Calculated properties

Hf(CO3)2 [P21/c] by r²SCAN+rVV10 -> volume 12.0 Å³/atom
ZrSr3O5 [C2, No. 5] by DFT-r2SCAN -> volume 16.1 Å³/atom
HgCuAgGeTe4 [I-4, No. 82] by DFT-r2SCAN -> volume 30.4 Å³/atom
AgNa2As [Cmme, No. 67] by r²SCAN+rVV10 -> volume 22.9 Å³/atom [experiment: AgNa2As (C2221): volume = 22.60 Å³/atom (diffraction)]